r²SCAN predicts that the Na_K defect in tetragonal potassium tetrafluorobromate(III) (I4/mcm, no. 140) (1/4 substitution) has an a-axis lattice constant of 6.085 angstrom, a unit-cell parameter c of 10.82 angstrom and a ΔV/V (per-atom volumes) of -4.796 %.

GGA-PBEsol predicts that hexagonal GdCuSi (P6_3/mmc, no. 194) has an a-axis lattice constant of 4.114 angstrom, a unit-cell parameter c of 7.544 angstrom, a density of 7.474 g cm⁻³, an average nearest-neighbor distance of 2.595 angstrom and an average bond length from Gd to its 12 closest atoms of 3.033 angstrom.

r²SCAN predicts that tetragonal Pt4Ni3PdAu4Ga4 (I4mm, no. 107) has an a-axis lattice constant of 5.769 angstrom, a unit-cell parameter c of 13.95 angstrom, a density of 15.23 g cm⁻³ and an average nearest-neighbor distance of 2.566 angstrom.

r²SCAN gives monoclinic TaPt5 (C2/m, no. 12) an a-axis lattice constant of 8.988 angstrom, a lattice constant b of 3.898 angstrom, a unit-cell parameter c of 5.628 angstrom, a density of 20.62 g cm⁻³, an average nearest-neighbor distance of 2.741 angstrom and a cell angle beta (conventional cell) of 109.2 °.

GGA-PBEsol predicts that rhombohedral YScO2 (R-3m, no. 166) (at 12 GPa) has an a-axis lattice constant of 3.409 angstrom, a unit-cell parameter c of 17.91 angstrom, a density of 4.585 g cm⁻³, an average nearest-neighbor distance of 2.024 angstrom and a mean distance between the yttrium site and the 6 closest atoms of 2.219 angstrom.

GGA-PBEsol gives the Al_Fe defect (next to 8 Fe and 4 Mn) in tetragonal Mn3Fe3Pt2Ni2 (P4mm, no. 99) (16.7% Al doping) an a-axis lattice constant of 2.685 angstrom, a unit-cell parameter c of 17.19 angstrom, a mean dopant–neighbour distance over the 12 closest atoms of 2.572 angstrom and a ΔV/V (per-atom volumes) of 1.268 %.

HSE predicts that monoclinic silicon dioxide (C2, no. 5) (-1.6% equibiaxial strain in (010)) has an a-axis lattice constant of 5.021 angstrom, a lattice constant b of 8.736 angstrom, a unit-cell parameter c of 8.231 angstrom, a density of 2.212 g cm⁻³, an average nearest-neighbor distance of 1.607 angstrom and a minimum first-shell distance around Si of 1.603 angstrom. Experimentally, unstrained SiO2 (amorphous, fused quartz) has a density of 2200 kg/m³ (298 K).

r²SCAN predicts that tetragonal Ni12AlSi3 (P4/mmm, no. 123) (+3% axial strain in the [001] direction) has an a-axis lattice constant of 3.445 angstrom, a unit-cell parameter c of 14.34 angstrom, a density of 7.959 g cm⁻³, an average nearest-neighbor distance of 2.436 angstrom, a minimum first-shell distance around Al of 2.436 angstrom and a first-shell Al bond distance (max.) of 2.535 angstrom.

HSE predicts that CdPbSSe (P-6m2) has an a-axis lattice constant of 4.056 angstrom, a unit-cell parameter c of 13.98 angstrom, a density of 7.181 g cm⁻³ and an average nearest-neighbor distance of 2.881 angstrom.

HSE gives tetragonal CsPdC2N2Br (I4/mmm, no. 139) an a-axis lattice constant of 7.202 angstrom, a unit-cell parameter c of 14.49 angstrom, a density of 3.282 g cm⁻³, an average nearest-neighbor distance of 1.965 angstrom, a minimum first-shell distance around C of 1.156 angstrom and a first-shell C bond distance (max.) of 1.156 angstrom.

r²SCAN gives Ta2Nb3 (Fmmm) an a-axis lattice constant of 4.681 angstrom, a lattice constant b of 4.669 angstrom, a unit-cell parameter c of 16.51 angstrom, a density of 11.79 g cm⁻³, an average nearest-neighbor distance of 2.852 angstrom and an average bond length from Nb to its 8 closest atoms of 2.860 angstrom.

r²SCAN predicts that orthorhombic Nb2Pt3 (Immm, no. 71) has an a-axis lattice constant of 2.798 angstrom, a lattice constant b of 4.015 angstrom, a unit-cell parameter c of 14.29 angstrom, a density of 15.95 g cm⁻³ and an average nearest-neighbor distance of 2.775 angstrom.

r²SCAN gives X2-yttrium monosilicate (+1% equibiaxial strain in (010)) an a-axis lattice constant of 14.59 angstrom, a lattice constant b of 6.709 angstrom, a unit-cell parameter c of 10.53 angstrom, a density of 4.356 g cm⁻³, an average nearest-neighbor distance of 1.853 angstrom and a minimum first-shell distance around Si of 1.622 angstrom. Measurements on Y2SiO5 (C2/c) find a = 14.406, b = 6.728, c = 10.421 Å (diffraction, on the paper's own axes). Measurements on unstrained Y2SiO5 (C2/c) find a density of 4490 kg/m³ (I2/a setting).

BEEF-vdW gives Cr3Si (Pm-3n) an a-axis lattice constant of 4.516 angstrom. Measurements on it find a = 4.555 Å (A15).

r²SCAN predicts that the Hg_Zn defect (12-fold site) in tetragonal BaZn6Si2 (P4/mmm, no. 123) (1/24 substitution) has an a-axis lattice constant of 4.183 angstrom, a unit-cell parameter c of 9.357 angstrom, a mean dopant–neighbour distance over the 12 closest atoms of 2.891 angstrom and a ΔV/V (per-atom volumes) of 1.276 %.

r²SCAN gives rhombohedral PtPdNi2 (R3m, no. 160) an a-axis lattice constant of 2.690 angstrom, a unit-cell parameter c of 25.34 angstrom, a density of 13.14 g cm⁻³, an average nearest-neighbor distance of 2.610 angstrom and a shortest nearest-neighbor distance of 2.597 angstrom.

r²SCAN predicts that orthorhombic CaLaNiCu (Amm2, no. 38) (-1.5% axial strain in the [001] direction) has an a-axis lattice constant of 4.159 angstrom, a lattice constant b of 4.027 angstrom, a unit-cell parameter c of 11.03 angstrom, a density of 5.414 g cm⁻³, an average nearest-neighbor distance of 2.762 angstrom and a minimum first-shell distance around Ni of 2.524 angstrom.

GGA-PBEsol gives orthorhombic CuFe2S3 (Pnma, no. 62) an a-axis lattice constant of 5.857 angstrom, a lattice constant b of 9.593 angstrom and a unit-cell parameter c of 6.249 angstrom.

vdW-DF2 gives calcite-type vanadium borate an a-axis lattice constant of 4.705 angstrom and a unit-cell parameter c of 14.895 angstrom. In experiments on VBO3 (R-3c), a = 4.573, c = 14.32 Å (diffraction).

GGA-PBEsol gives UIrSn (P-62m) an a-axis lattice constant of 7.259 angstrom, a unit-cell parameter c of 4.024 angstrom, a density of 14.89 g cm⁻³, an average nearest-neighbor distance of 2.814 angstrom and a shortest nearest-neighbor distance of 2.726 angstrom. Experimentally, UIrSn (P-62m) has a = 7.375, c = 4.01 Å (Fe2P type, X-ray diffraction).

r²SCAN predicts that orthorhombic ScIn2AlN4 (Amm2, no. 38) (at 4 GPa) has an a-axis lattice constant of 3.372 angstrom, a lattice constant b of 6.838 angstrom, a unit-cell parameter c of 9.425 angstrom, a density of 5.465 g cm⁻³, an average nearest-neighbor distance of 1.992 angstrom and a minimum first-shell distance around Sc of 2.036 angstrom.

r²SCAN+D4 gives γ'-MoC (P63/mmc) an a-axis lattice constant of 3.009 angstrom and a unit-cell parameter c of 10.591 angstrom. In the lab, it shows a = 2.932, c = 10.97 Å (γ′, hexagonal, x-ray diffraction).

r²SCAN predicts that tetragonal Ti3TaIn2 (P4/mmm, no. 123) has an a-axis lattice constant of 3.314 angstrom, a unit-cell parameter c of 10.12 angstrom, a density of 8.280 g cm⁻³ and an average nearest-neighbor distance of 2.861 angstrom.

r²SCAN+D3(BJ) gives monoclinic AgBrCl (P2_1/m, no. 11) an a-axis lattice constant of 6.717 angstrom, a lattice constant b of 3.653 angstrom, a unit-cell parameter c of 6.952 angstrom, a density of 4.814 g cm⁻³, an average nearest-neighbor distance of 2.515 angstrom and a cell angle beta (conventional cell) of 115.5 °.